Simulation summary

Formula  Space group  Case  Theory  Remark  Result  observed
Au6 Ba2 Bi1 Cu1  C2/m  -  r2SCAN meta-GGA  -  Fermi-level density of states g(EF) in the presence of SOC 0.33 per eV per atom  -
Ga2 Mg1 Te4  I4̄  -  HSE06 hybrid DFT  -  theoretical smallest valence-to-conduction band separation at the same k-point 2.44 eV; theoretical band gap in the presence of spin-orbit coupling 1.88 eV  -
HfVW  Imma  -  r2SCAN meta-GGA  -  colour parameter L* 83; colour parameter a* -3; yellowness (b*) 1; C* (CIELAB color) 3  -
Ag2 Ge1 S4 Sr1  P3₂21  -  the study of doping limits (r2SCAN, against HSE06's band edges)  -  E_pin(p-type) − E_VBM -0.34 eV  -
AgZn2InTe4  I-42m  -  r2SCAN + SOC  The undoped crystal's own electrons and holes change the coefficient by 10 μV/K or more up to 10¹⁸ per cm³ at 900 K, and the second set's often at heavier doping and lower temperature too. Those values hang on the gap, and on giving electrons and holes the same relaxation time. r2SCAN usually makes a gap too narrow. HSE06 gives these bands a gap of 1.28 eV  a-axis electrical conductivity per relaxation time σ/τ of the undoped material at 600 K 0.00056 ×10¹⁸ per Ω m s; a-axis electrical conductivity per relaxation time σ/τ of the undoped material at 900 K 0.018 ×10¹⁸ per Ω m s; intrinsic c-axis conductivity normalised by the relaxation time τ at 600 K 0.00051 ×10¹⁸ per Ω m s; intrinsic c-axis conductivity normalised by the relaxation time τ at 900 K 0.016 ×10¹⁸ per Ω m s  -
MnPd2Zn  Pmmm  -  r2SCAN meta-GGA  -  magnetization M 0.00 μ_B/atom  -
amorphous Si–As–Sb–Se (25 at.% Si, 7 at.% As, 10 at.% Sb and 58 at.% Se)  -  -  r2SCAN with HSE06's shift  a learned potential made the glass; this method failed a lab check: Tauc gap, between like materials  theoretical E_Tauc 1.817 eV  -
Ca1 Si1 Sr1  F4̄3m  -  r2SCAN meta-GGA  -  ΔEf -0.48 eV per atom  -
Pb4CoCuAg2N2  I4/mmm  -  DFT (PBEsol)  -  lowest zone-center optical phonon frequency (negative if imaginary) -32.50 cm^-1  -
Au3 Ba2 In6  P6̄2m  -  r2SCAN meta-GGA  -  Fermi-level density of states g(EF) in the presence of SOC 0.45 per eV per atom  -
amorphous Si86Ti8Al6 oxynitride with 12% N  -  -  r2SCAN meta-GGA  a learned potential made the glass  ΔEf -2.659 eV per atom  -
AgZn2GaSe4  Pm  -  r2SCAN + SOC  The undoped crystal's own electrons and holes change the coefficient by 10 μV/K or more up to 10¹⁹ per cm³ at 300 K, up to 10²⁰ at 600 K and up to 10²⁰ at 900 K, and the second set's often at heavier doping and lower temperature too. Those values, of which some even have their sign reversed, hang on the gap, and on giving electrons and holes the same relaxation time. r2SCAN usually makes a gap too narrow. HSE06 gives these bands a gap of 0.53 eV  300 K conductivity-to-relaxation-time ratio (undoped) 0.48 ×10¹⁸ per Ω m s; 600 K conductivity-to-relaxation-time ratio (undoped) 1.6 ×10¹⁸ per Ω m s; 900 K conductivity-to-relaxation-time ratio (undoped) 3.1 ×10¹⁸ per Ω m s  -
Cs2 Se5 Th2  Cmce  -  r2SCAN+rVV10  -  ΔE_hull 0.0 meV atom⁻¹; E_coh per atom 5.00 eV per atom; density 6.42 g/cm³; E_form (SOC) -1.917 eV per atom  -
O1 Pb1  Fm3̄m  -  r2SCAN meta-GGA  -  V/N 17.8 Å³ per atom  O1 Pb1 (P4/nmm): volume = 19.63 Å³/atom (78 K, diffraction)
Co1 Ga3 Y4  Pmm2  -  r2SCAN meta-GGA  -  N_4d(EF) of Y in states/(eV·Y atom) 0.73; N_3d(EF) of Co in states/(eV·Co atom) 0.65; N_4s(EF) of Ga in states/(eV·Ga atom) 0.011; N_4p(EF) of Ga in states/(eV·Ga atom) 0.39  -
ZrMoAl6  P4/mmm  (101) surface  r2SCAN meta-GGA  -  surface energy 1.62 J/m^2  -
Ni4 Pt1 Zn1  Cmmm  magnetic ordering: ferromagnetic  r2SCAN meta-GGA  -  D(E) averaged from about 0.2 eV below to about 0.2 eV above EF 0.940 states/eV per atom; spin polarization ratio near the Fermi energy -61.69 %; maximum local spin moment 0.645 μ_B  -
Ca3 O12 Sc2 Si3  Ia3̄d  -  r2SCAN meta-GGA  -  static dielectric constant ε0 10.8  -
Ca2CeThN4  P2/m  -  r2SCAN meta-GGA  -  hole effective mass at 3° from the c axis 0.93 m_e; effective mass of holes in the b direction 1.4 m_e; valence-band hole effective mass at an angle of 3° to the reciprocal axis a* 4.8 m_e  -
Cr3 Sb2 V3  R32  -  PBEsol+DMFT  -  largest paramagnetic-state d-shell local moment at long times 0.341 μ_B; highest instantaneous on-site magnetic moment of the d electrons 2.058 μ_B; mass enhancement m*/m 1.368  -
Ga(IO3)3  P63  F on O's site, site 6c at 0.05 0.22 0.89, in equilibrium with the phases into which the crystal would decompose  r2SCAN with HSE06 band edges  -  energy of formation for net charge +1 with the electron chemical potential at the VBM -1.42 eV; energy of formation for net charge 0 with the electron chemical potential at the VBM 1.55 eV; energy of formation for net charge -1 with the electron chemical potential at the VBM 4.09 eV  -
Au1 I5 Li4  R3m  -  r2SCAN+rVV10  -  theoretical SOC-corrected minimum direct gap 1.32 eV  -
Mg1 S8 V4  P1̄  -  HSE06 hybrid DFT  -  theoretical smallest valence-to-conduction band separation at the same k-point 1.11 eV  -
Co1 Lu1 O3  P6₃cm  -  r2SCAN+U  -  elastic shear modulus 70 GPa; Young modulus 186 GPa  -
Pd3 S8 V2  P3̄m1  -  r2SCAN+rVV10  -  pressure coefficient of the band gap dE_g/dP -118 meV/GPa; theoretical volumetric deformation potential of the energy gap 2.43 eV; theoretical direct-gap volume deformation potential aV 1.11 eV; K 20.5 GPa  -
Ba2 La1 O6 Ta1  R3̄  uniaxial strain ∥ [11̄00]: +2.4%, transverse dimensions constant  r2SCAN-L  -  uniaxial stress (tension positive) 4.617 GPa  -
Ag3Sn2Si3P6  I-43m  -  r2SCAN + SOC  The undoped crystal's own electrons and holes change the coefficient by 10 μV/K or more up to 10¹⁸ per cm³ at 300 K, up to 10¹⁹ at 600 K and up to 10²⁰ at 900 K, and the second set's often at heavier doping and lower temperature too. Those values, of which some even have their sign reversed, hang on the gap, and on giving electrons and holes the same relaxation time. r2SCAN usually makes a gap too narrow. HSE06 gives these bands a gap of 0.49 eV  intrinsic carrier concentration at 300 K 9.9e+16 cm⁻³; intrinsic carrier concentration at 600 K 7.9e+18 cm⁻³; intrinsic carrier concentration at 900 K 4.3e+19 cm⁻³  -
Hf3 In1 Ti1  Imm2  -  DFT (PBEsol)  -  lowest zone-center optical phonon frequency (negative if imaginary) 53.16 cm^-1  -
B2 Fe1 Ir5 Mg2  P4/mbm  -  r2SCAN meta-GGA  -  incompressibility 239 GPa  -
Ba2Ga3Al4Ge  P-4m2  +3% biaxial strain in the (001) plane  HSE03  -  theoretical E_gap 0.00 eV  -
Mg7 N3 Nb1 O6 Ti1  P3m1  -  r2SCAN meta-GGA  -  V/N 9.6 Å³ per atom  -
Ir1 La1 Sn3  I4mm  -  DFT (PBEsol)  -  V/N 24.7 Å³ per atom  -